Simulation summary

Task: estimate the DFT-HSE06 result for orthorhombic strontium calcium molybdenum oxide Sr2CaMoO6 (space group Pmmn).
Answer: calculated Eg (direct) 3.51 eV and calculated band gap in the presence of spin-orbit coupling 3.40 eV
As measured, Sr2CaMoO6 (P21/c) has an optical gap of 2.7 eV (at room temperature, from the onset of optical absorption) and a band gap of 2.7 eV (powder, diffuse reflectance).